With r2SCAN+rVV10, we obtain for GaPSe₄ (I4̄) (at 300 K) a frequency below which heat is carried in 100 nm grains (50%) of 45 cm-1 and a frequency below which heat is carried in 100 nm grains (90%) of 104 cm-1.
With r2SCAN, we obtain for Zn₂TcZr₃ (P4/mmm) an absorption of a small sphere in water (400 to 700 nm) of 11 μm²/μm³ and an absorption of a small sphere in water (700 to 1350 nm) of 4.4 μm²/μm³.
Calculations on amorphous Hf48Zr28Al24 oxide with r2SCAN (remark: a learned potential made the glass) yield a static dielectric constant of 18.930.
Calculations on the v_Se defect in stannite GaZn₂CuSe₄ with r2SCAN with HSE06 band edges yield a zero phonon line (electron capture at charge +2) of 1.09 eV and a classical barrier to nonradiative capture (electron capture at charge +2) of 0.00 eV.
With r2SCAN+rVV10, we obtain for C₁₀HgMn₂O₁₀ (P1̄) (at 3 GPa) a volume of 12.9 Å³ per atom. In the lab, C10HgMn2O10 (P-1) at ambient pressure shows a volume of 16.19 Å³/atom (diffraction).
With r2SCAN, we obtain for Fe₂SBr₂ (C2) a largest atomic moment of 3.34 μB, a magnetisation of 0.00 T and a lead of parallel spins over the best other order of -117 meV per magnetic atom.
With PBEsol, we obtain for PtFeMnTi (Pmmm) a lattice constant a of 3.417 Å, a lattice constant b of 3.907 Å, a lattice constant c of 3.975 Å, a density of 11.07 g/cm³, a mean distance to the nearest neighbour of 2.595 Å and a shortest distance from Fe to its first shell of neighbours of 2.595 Å.
With r2SCAN+rVV10, we obtain for Cd₃Cs₂Br₈ (C2/m) an energy above hull of 57 meV/atom, a cohesive energy of 2.68 eV/atom and a density of 4.31 g/cm³.
With r2SCAN, we obtain for Y₄Na₅Si₄O₁₆F (I4̄) a nearest neighbours (Si–O) of 1.62 Å, a nearest neighbours (Y–O) of 2.26 Å, a nearest neighbours (Na–O) of 2.33 Å and a nearest neighbours (Y–F) of 2.50 Å.
Calculations on a (101̄1)-oriented surface of calcite-type FeBO₃ (terminated by a half-occupied layer of Fe, with O beneath) with r2SCAN+U yield a filled surface states above valence top of 0.48 eV and a tensile surface stress averaged over directions of -0.4 N/m.
With r2SCAN+rVV10, we obtain for C₁₉H₁₄NP (P1̄) a bulk modulus of 11 GPa.
Calculations on CdNi₄Ce (F4̄3m) with r2SCAN yield a colour CIELAB (L*) of 83, a colour CIELAB (a*) of -3, a colour CIELAB (b*) of 9 and a colour CIELAB (C*) of 10.
Calculations on ZnNi₄Mn (C2/m) with r2SCAN yield a log moment slope with log volume of 1.04 and a hydrostatic bulk modulus of 172 GPa.
With r2SCAN+U, we obtain for FeCuPr₂O₆ (P2₁/c) (remark: 4f moments left out) a net moment of 0.30 μB per atom.
With LDA, we obtain for InCu₂ (I4/mmm) a density of states within about 0.2 eV of the Fermi level of 0.241 states/eV per atom and a mean Fermi velocity of 11.67 10⁵ m/s.
With HSE06 with spin–orbit coupling, we obtain for AlRhTiMg (F4̄3m) a undoped Seebeck coefficient with scattering by density of states (600 K) of -603 μV/K and a undoped Seebeck coefficient with scattering by density of states (900 K) of -391 μV/K.
Calculations on tetragonal BaHI(001) grown on tetragonal Sr₄As₂O(001) with r2SCAN+rVV10 yield a work of separation of 0.420 J/m², a shortest distance across of 3.26 Å and an interface dipole of 0.164 eV.
Calculations on Nb₃TiC₂As₂ (P3m1) with r2SCAN yield an absorption of a small sphere in water (400 to 700 nm) of 13 μm²/μm³ and an absorption of a small sphere in water (700 to 1350 nm) of 4.3 μm²/μm³.
Calculations on F on O's site in K2Zn(H2P2O7)2·2H2O (P-1) (site 2i at 0.05 0.21 0.77, in the growth that favours it most) with r2SCAN with HSE06 band edges yield a formation energy with Fermi level in mid gap of 1.10 eV.
With r2SCAN with the gap of HSE06, with independent particles, we obtain for Pb2GaSbO6 (R3) a film's extinction coefficient k at 193 nm of 1.22 and a film's refractive index n at 193 nm of 1.90.
Calculations on hafnon (HfSiO₄) (+3% biaxial strain in the (001) plane, other dimensions held) with LDA yield an energy relative to the unstrained cell of 28.06 meV/atom and a mean in-plane stress, positive in tension of 13.53 GPa.
With r2SCAN+rVV10, we obtain for PaIn₂BaBr₈ (P2/m) a net moment of 0.08 μB per atom.
With BLYP, we obtain for α-Sc a lattice constant a of 3.341 Å and a lattice constant c of 5.169 Å. Experimentally, it has a = 3.31, c = 5.26 Å (hcp, 298 K).
Calculations on In₄Rh₅Mg (P4/mmm) with r2SCAN yield a field gradient Vzz (Mg) of 0.24 ×10²¹ V/m², a field gradient's asymmetry (Mg) of 0.00, a quadrupole coupling size (Mg) of 1.16 MHz and a highest NQR line (Mg) of 0.349 MHz.
With r2SCAN, we obtain for Pd₂YCaSi₄ (Amm2) an interband ε2 (0.5 eV) of 43, an interband ε2 (0.75 eV) of 38, an interband ε2 (1 eV) of 22, an interband ε2 (1.25 eV) of 14, an interband ε2 (1.5 eV) of 13 and an interband ε2 (2 eV) of 12.
With rev-vdW-DF2, we obtain for Pt5S8Se2 (P-3m1) (remark: doubtful: the gap is so narrow that the bands may be crossed or inverted) a calculated smallest direct gap of 0.564 eV.
Calculations on the v_Hg defect in ordered Mg₀.₅Hg₀.₅Te (I4̄2d) with r2SCAN+rVV10 with HSE06 band edges (remark: further charges may be stable) yield a unpaired electrons (charge +2) of 0.00, a unpaired electrons (charge 0) of 0.00, a unpaired electrons (charge -1) of 1 and a unpaired electrons (charge -2) of 0.00.
Calculations on Se on In's site in In2Se2S (I41md) with r2SCAN+rVV10 with HSE06 band edges (remark: further charges may be stable) yield a zero phonon line (electron capture at charge 0) of 1.24 eV, a relaxation energy (electron capture at charge 0) of 0.76 eV, a mean phonon energy (electron capture at charge 0) of 19 meV, a lower bound on the Huang Rhys factor (electron capture at charge 0) of 40.5, a classical barrier to nonradiative capture (electron capture at charge 0) of 0.08 eV and an emission peak if radiative (electron capture at charge 0) of 0.48 eV.
With r2SCAN, we obtain for V₃Mg₄NaO₁₂ (I4̄2d) a shear modulus of 57.8 GPa, a Young's modulus of 149 GPa, a Poisson ratio of 0.29, a density of 3.41 g/cm³, a hydrostatic bulk modulus of 116 GPa and a universal anisotropy index of 0.16.
With r2SCAN, we obtain for Al₂Ti₅Sb (I4/mcm) a net moment of 0.00 μB per atom.
With r2SCAN+U and HSE06, we obtain for GaFeMgO₄ (Imma) an electronic permittivity of 3.79, an ionic permittivity of 7.78, a refractive index of 1.95, a birefringence of 0.088, a reflectance below the gap of 0.103 and an electronic polarisability of 8.55 Å³ per formula unit.
Calculations on Y₂LaLi₃Se₆ (C2/m) with r2SCAN with spin–orbit coupling yield a valence split off energy of 0.40 eV, a valence spin splitting of 0.00 meV, a valence spin splitting coefficient α of 0.00 eV Å, a conduction spin splitting of 0.00 meV and a conduction spin splitting coefficient α of 0.00 eV Å.